crystal  space group  case  lab value  theory  remark  result
BaAg2Al  R-3m, rhombohedral  -  -  MACE-MPA-0 (machine-learned potential)  -  bulk modulus 36 GPa
ordered Hg0.2Mg0.8S  I-4, tetragonal  uniaxially strained by +1.5% along [110]  -  HSE06  -  calculated smallest direct gap 3.416 eV; hole mass (harmonic mean over directions) 0.682 m_e; energy relative to the unstrained cell 0.722 meV/atom; uniaxial stress, positive in tension 0.688 GPa
Mg3Hf2ZrN6  C2/m, monoclinic  -  -  r²SCAN+SOC  -  undoped Seebeck coefficient (best conducting, 900 K) -464 μV/K; undoped Seebeck coefficient (second, 900 K) -463 μV/K; undoped Seebeck coefficient (third, 900 K) -347 μV/K
Sr2NbN3  C2/c, monoclinic  vacant strontium site (Va_Sr), 8f site at (0.24, 0.2, 0.86), most favorable growth conditions for the defect  -  r²SCAN with HSE06 band edges  further charges may be stable  formation energy with Fermi level at valence band top (charge 0) 3.74 eV; formation energy with Fermi level at valence band top (charge -2) 6.01 eV
MgMoPd6  P4/mmm, tetragonal  -  -  r2SCAN  -  nearest neighbours (Pd–Pd) 2.70 Å; nearest neighbours (Mo–Pd) 2.73 Å; nearest neighbours (Mg–Pd) 2.77 Å
CaLa4Ir  P21/m, monoclinic  Ir-193 Moessbauer spectrometry  -  r2SCAN  -  isomer shift against Ir metal (Ir) 3.00 mm/s
InSi23  Pm-3n, cubic  300 K  -  r2SCAN  metallic, and in good metals electrons carry most of the heat; the lattice part leaves out scattering by electrons, so may be too high  lattice thermal conductivity 14 W/(m K); isotopically pure lattice thermal conductivity 14 W/(m K); lattice thermal conductivity in 100 nm grains 6.3 W/(m K); lattice thermal diffusivity 9.1 mm²/s; isochoric heat capacity 1.53 MJ/(m³ K); heat capacity weighted anharmonic linewidth percent of frequency 0.83
MgSn4Te5  C2/m, monoclinic  -  -  r²SCAN+rVV10  -  formation energy -0.4 eV per atom
Ti6HfAl  P-6m2, hexagonal  -  -  optB88-vdW  -  volume 18 Å³ per atom
ordered Al0.5Ga0.5N  P3m1, trigonal  uniaxially strained by +1.2% along [0001]  -  GW (G0W0 from PBE)  -  calculated smallest direct gap 4.177 eV
CrMn2GeC  Cmcm  -  -  r2SCAN  -  net magnetic moment 0.0 μB per atom
Zr2N2Se  P63/mmc, hexagonal  valence-band holes  -  r²SCAN+SOC  The undoped crystal's own electrons and holes change the coefficient by 10 μV/K or more up to 10¹⁸ per cm³ at 600 K and up to 10¹⁹ at 900 K, and the second set's often at heavier doping and lower temperature too. Those values hang on the gap, and on giving electrons and holes the same relaxation time. r2SCAN usually makes a gap too narrow  Seebeck coefficient at 900 K (doping 1e+19 per cm³) 388 μV/K; Seebeck coefficient at 900 K (doping 1e+20 per cm³) 232 μV/K; Seebeck coefficient at 900 K (doping 1e+21 per cm³) 102 μV/K
P-4m2 CdZnTe2(100) [zincblende (110)] on I-42d CuGaS2(110), fit 2  -  -  -  r²SCAN+rVV10 with HSE06 band edges  -  valence offset (film less substrate) 0.384 eV; conduction offset (film less substrate) -0.270 eV
barium hexaferrite  P63/mmc, hexagonal  -  volume = 10.55 Å³/atom (diffraction)  HSE06  -  volume 11 Å³ per atom
AlB2N3  Cm  -  -  r²SCAN+rVV10  -  shortest distance from Al to its first shell of neighbours 1.824 Å; longest distance from Al to its first shell of neighbours 1.924 Å
NiHf2S4  Cm, monoclinic  -  -  r2SCAN  -  mean phonon frequency (Ni) 167 cm-1; mean phonon frequency (Hf) 115 cm-1; mean phonon frequency (S) 283 cm-1
C12H17N3O7  P-1, triclinic  -  -  r²SCAN+rVV10  -  formation energy -0.5 eV per atom
In5SbTe4  I4/mmm  -  -  r²SCAN+rVV10  -  shear modulus 23 GPa; Young's modulus 60 GPa
SrSnO3  R-3c  -  SrSnO3 (Pnma): volume = 13.07 Å³/atom (diffraction)  r2SCAN  -  volume 13 Å³ per atom
Na2In2GeS6  Cc, monoclinic  -  -  r²SCAN+rVV10  -  distance to the next valence band 0.02 eV
Ga2VO4  Imma, orthorhombic  -  -  r²SCAN+U  -  volume 10 Å³ per atom
Sr3V2O8  R-3m  holes  -  r²SCAN+SOC  -  Seebeck coefficient at 300 K (doping 1e+18 per cm³) 770 μV/K; Seebeck coefficient at 300 K (doping 1e+19 per cm³) 572 μV/K; Seebeck coefficient at 300 K (doping 1e+20 per cm³) 374 μV/K; Seebeck coefficient at 300 K (doping 1e+21 per cm³) 181 μV/K
RaTiSi3O9  P-6c2  -  -  r2SCAN  -  field gradient Vzz (Ra) 35.8 ×10²¹ V/m²; field gradient's asymmetry (Ra) 0.00; field gradient Vzz (Ti) -0.68 ×10²¹ V/m²; field gradient's asymmetry (Ti) 0.00; quadrupole coupling size (Ti) 4.04 MHz; highest NQR line (Ti) 0.867 MHz
Sc4Zn3Ga  R-3m, rhombohedral  -  -  PBEsol  -  formation energy -0.5 eV per atom